Calculated properties

LaZn (No. 221), at 4 GPa
functional: GGA-PBEsol
elastic stiffness c44: 46.91 GPa
Poisson's ratio (Hill): 0.318
longitudinal wave velocity of the polycrystalline aggregate: 3.840 km/s
polycrystalline shear wave velocity: 1.984 km/s
θ_D from elastic constants: 230.9 K

CASN (No. 9)
functional: PBEsol, fully quasi-harmonic
full-QHA α_V/3 at 300 K (PBEsol): 4.3 ppm/°C

ε-titanium hydride
functional: r²SCAN
V/N: 7.1 Å3/atom
experiment: volume 7.25 Å³/atom (diffraction)

RbFe2As2 (No. 139)
functional: r2SCAN+rVV10
density ρ: 5.18 g/cm3
energy of cohesion: 3.72 eV atom⁻¹

LaRh3C (No. 221)
functional: phonons alone in PBEsol, at 300 K
electron mean free path at 300 K: 21.3 nm

RbFeBrCl2 (No. 72)
functional: r²SCAN
largest altermagnetic splitting between spin-up and spin-down bands: 0.16 eV
average altermagnetic spin splitting: 0.043 eV
altermagnetic (AM) stabilisation energy ΔE = min(E_non-AM) − min(E_AM): 26.4 meV per magnetic atom

AcSbO4 (No. 88)
functional: r2SCAN, averaged at 300 K
average effective mass of holes: 7.12 m_0

Hf4Se4Te3S (P3m1), sheet, 2 layers
functional: LDA
remark: doubtful
workfunction: 5.22 eV

ThCr2Si2-type BaCo2As2
functional: GGA-PBE
density ρ: 6.78 g/cm3
energy relative to competing phases: -74 meV per atom
energy of cohesion: 4.19 eV atom⁻¹
total DOS at the Fermi energy: 0.71 per eV per atom

elpasolite CLLC, at 4 GPa
functional: GGA-PBE
calculated minimum vertical band gap: 5.018 eV

α-LiAlO2 (R-3m)
functional: GGA-PBEsol
lowest zone-center optical phonon frequency (negative if imaginary): 250.7 1/cm
average κ_L at 300 K: 22.82 W m⁻¹ K⁻¹
300 K lattice thermal conductivity (LTC) transverse to the c axis: 29.24 W m⁻¹ K⁻¹
c-axis lattice thermal conductivity at 300 K: 9.970 W m⁻¹ K⁻¹
average κ_L at 300 K (isotopically pure): 23.67 W m⁻¹ K⁻¹
experiment: LiAlO2 (P41212): thermal conductivity 13.5 W/(m K) (300 K, experimental value quoted from Ortiz et al.)

rock-salt strontium selenide, -3.6% biaxial strain in the (001) plane
functional: GGA-PBEsol
calculated minimum vertical band gap: 2.432 eV
experiment: unstrained SrSe (NaCl type, Fm-3m): smallest direct gap 4.47 eV (single crystal, 2 K, direct gap at X point)

alpha-tantalum
functional: PET-OMAD-S (machine-learned potential)
V/N: 17.7 Å3/atom
experiment: volume 18.01 Å³/atom (diffraction)

LuAl(BO3)2 (No. 148)
functional: GGA-PBE
density ρ: 5.44 g/cm3
energy relative to competing phases: 9 meV per atom
energy of cohesion: 6.76 eV atom⁻¹

LiPd2GeAs (I4mm)
functional: the learned potential PET-MAD, at its own relaxed structure and not DFT's
MLIP equilibrium volume V_0: 17.77 Å3/atom
formation energy E_f from a purely MLIP-based relaxation: -0.436 eV atom⁻¹
MLIP E_hull (MLIP-relaxed structure): 125 meV per atom

Lu2Sn2O7 (Fd-3m)
functional: r2SCAN, averaged at 300 K
average effective mass of holes: 1.91 m_0

ScRh2Pb (No. 225)
functional: GGA-PBEsol
V/N: 16.8 Å3/atom

alpha-tin (No. 227)
functional: PET-OMAD-S (machine-learned potential)
V/N: 34.8 Å3/atom
experiment: volume 34.19 Å³/atom (diffraction)

lithium tetrafluoroborate (No. 152)
functional: GGA-PBE
V/N: 13.8 Å3/atom
experiment: volume 12.67 Å³/atom (200 K, diffraction)

W2BSi (No. 187)
functional: PET-MAD-S 1.6 (machine-learned potential)
lowest zone-center optical phonon frequency (negative if imaginary): 156.6 1/cm

LiTl2YF6 (Fm-3m)
functional: HSE
calculated electronic band gap: 5.49 eV

AlB5N6 (P-6m2)
functional: HSE06@PBE
calculated electronic band gap: 4.12 eV

NaCaMgPt2 (No. 44)
functional: r²SCAN
net magnetization: 0.00 μB per atom

thallium perrhenate (No. 2)
functional: r2SCAN+rVV10
V/N: 17.0 Å3/atom
experiment: TlReO4 (P21/c): volume 18.22 Å³/atom (diffraction)

BiSeI (Pmmn)
functional: r²SCAN
electronic dielectric constant: 12.83

NiAs-type PtSn (P63/mmc)
functional: LDA
DOS near E_F (about ±0.2 eV): 0.357 states/eV per atom
average v_F: 9.812 10⁵ m/s

SrPbI (P4/nmm)
functional: r2SCAN+rVV10
ΔE_f: -1.18 eV atom⁻¹

Zn2NI (No. 122)
functional: r²SCAN
ΔE_f: -0.32 eV atom⁻¹

Co4PtP (No. 156)
functional: the learned potential PET-OMATPES
MLIP energy of the lowest competing structure found relative to the crystal (both relaxed with the same MLIP): -91 meV per atom

SrCu2As2 (No. 129)
functional: r²SCAN
ΔE_f: -0.61 eV atom⁻¹

Lu2Ni9AlH (No. 38)
functional: r²SCAN
density ρ: 9.43 g/cm3
energy relative to competing phases: 34 meV per atom
energy of cohesion: 4.73 eV atom⁻¹
total DOS at the Fermi energy: 0.61 per eV per atom

iridium trioxide (No. 63)
functional: vdW-DF3-opt2
net magnetization: 0.00 μB per atom